Q: What does GGA-PBEsol give for PdNb2Si2 (Immm) (+1.5% [100] uniaxial strain) (remark: without LO-TO splitting)?
A: The highest Γ-point phonon frequency is 488 cm^-1.

Task: estimate the PET-OMat-S (machine-learned potential) result for WMo7 (I4/mmm) (remark: without LO-TO splitting).
Answer: highest Γ-point phonon frequency 245 cm^-1

Q: What does r²SCAN give for PbCuY (P63/mmc) (remark: without LO-TO splitting)?
A: The highest Γ-point phonon frequency is 184 cm^-1.

Task: estimate the SevenNet-l3i5 (machine-learned potential) result for Sc4La4SeS (C2/m) (remark: without LO-TO splitting).
Answer: highest Γ-point phonon frequency 305 cm^-1

Q: What does HSE06 give for Cu3Au-type Cu3Pt (ε_biax = +2.4% in the (001) plane, all other strains zero) (remark: without LO-TO splitting)?
A: The highest Γ-point phonon frequency is 201 cm^-1.

Task: estimate the HSE06+D3(BJ) result for S (I4/mmm) (remark: without LO-TO splitting).
Answer: highest Γ-point phonon frequency 778 cm^-1
In the lab, S (orthorhombic S8, Fddd) shows a highest zone-centre phonon of 470 cm⁻¹ (powder, Raman).

Q: What does PET-OMat-S+D3(BJ) (machine-learned potential) give for BeZnSn2As4 (I-4) (remark: without LO-TO splitting)?
A: The highest Γ-point phonon frequency is 526 cm^-1.

Task: estimate the EAM (force field) result for Pd3Mo (R-3m) (remark: without LO-TO splitting).
Answer: highest Γ-point phonon frequency 204 cm^-1

Task: estimate the PET-MAD-S 1.6 (machine-learned potential) result for α-Ta2C (P-3m1) (remark: without LO-TO splitting).
Answer: highest Γ-point phonon frequency 607 cm^-1

Task: estimate the r²SCAN result for Y2TeSeF2 (C2/m) (biaxially strained by +0.5% in the (010) plane) (remark: without LO-TO splitting).
Answer: highest Γ-point phonon frequency 431 cm^-1

Task: estimate the PET-OMat-S (machine-learned potential) result for Al4Fe5Si (P4/mmm) (remark: without LO-TO splitting).
Answer: highest Γ-point phonon frequency 364 cm^-1

Task: estimate the HSE06 result for Mo4C2SiGe (P-6m2) (remark: without LO-TO splitting).
Answer: highest Γ-point phonon frequency 618 cm^-1

Q: What does EAM (force field) give for Au4Ta (I4/mmm) (remark: doubtful: it relaxed to a cell whose proportions differ from the given one's by over 8%; without LO-TO splitting)?
A: The highest Γ-point phonon frequency is 123 cm^-1.

Task: estimate the GGA-PBEsol result for D022 Al3Nb (I4/mmm) (ε_biax = -2.4% in the (110) plane, all other strains zero) (remark: without LO-TO splitting).
Answer: highest Γ-point phonon frequency 403 cm^-1

Q: What does r²SCAN give for AuO (C2/c) (remark: without LO-TO splitting)?
A: The highest Γ-point phonon frequency is 646 cm^-1.

Q: What does r²SCAN give for SnNiO3 (R-3) (-2.25% axial strain along [11-20] at fixed cross-section) (remark: without LO-TO splitting)?
A: The highest Γ-point phonon frequency is 649 cm^-1.

Q: What does HSE06 give for ZrKCs2OBr5 (I4mm) (remark: without LO-TO splitting)?
A: The highest Γ-point phonon frequency is 859 cm^-1.

Q: What does HSE06 give for CdAg2GeS4 (I-42m) (+1% [100] uniaxial strain) (remark: without LO-TO splitting)?
A: The highest Γ-point phonon frequency is 379 cm^-1.

Task: estimate the PET-OMAD-S (machine-learned potential) result for Cd2BaP2 (P-3m1) (biaxially strained by +3% in the (11-20) plane) (remark: without LO-TO splitting).
Answer: highest Γ-point phonon frequency 243 cm^-1
As measured, unstrained Cd2BaP2 (P-3m1) has a highest zone-centre phonon of 262 cm⁻¹ (powder, Raman).

Task: estimate the HSE06 result for HfKO3 (C2/m) (remark: without LO-TO splitting).
Answer: highest Γ-point phonon frequency 1021 cm^-1

Task: estimate the GGA-PBEsol result for AgCaSiGe2 (I4mm) (remark: without LO-TO splitting).
Answer: highest Γ-point phonon frequency 343 cm^-1

Task: estimate the r²SCAN+rVV10 result for VTe2 (P-6m2) (biaxially strained by -1% in the (0001) plane) (remark: without LO-TO splitting).
Answer: highest Γ-point phonon frequency 307 cm^-1

Q: What does r²SCAN give for PrOBr (P4/nmm) (remark: without LO-TO splitting)?
A: The highest Γ-point phonon frequency is 477 cm^-1.

Q: What does r²SCAN give for ZnCdCl4 (P2221) (remark: without LO-TO splitting)?
A: The highest Γ-point phonon frequency is 302 cm^-1.

Task: estimate the r²SCAN+U result for BaFeAs2O8 (C2) (remark: has imaginary modes; without LO-TO splitting).
Answer: highest Γ-point phonon frequency 872 cm^-1

Q: What does PET-OMat-S (machine-learned potential) give for AgAu2Sb (P4/mmm) (remark: without LO-TO splitting)?
A: The highest Γ-point phonon frequency is 119 cm^-1.

Q: What does GGA-PBEsol give for Ruddlesden–Popper TiLaNaO4 (remark: without LO-TO splitting)?
A: The highest Γ-point phonon frequency is 859 cm^-1.

Q: What does HSE06 give for NiCuGe3O8 (Cm) (biaxially strained by -0.75% in the (100) plane) (remark: without LO-TO splitting)?
A: The highest Γ-point phonon frequency is 770 cm^-1.

Q: What does r²SCAN give for V2ZnTe2O10 (P-1) (remark: without LO-TO splitting)?
A: The highest Γ-point phonon frequency is 904 cm^-1.

Task: estimate the HSEsol result for TlAu2ScCl6 (C2/m) (remark: without LO-TO splitting).
Answer: highest Γ-point phonon frequency 339 cm^-1

Q: What does MACE-MPA-0+D3(BJ) (machine-learned potential) give for Sr2TeBr2 (R-3m) (remark: without LO-TO splitting)?
A: The highest Γ-point phonon frequency is 152 cm^-1.

Task: estimate the r²SCAN result for Cr4BiAgO14 (I4) (remark: has imaginary modes; without LO-TO splitting).
Answer: highest Γ-point phonon frequency 1013 cm^-1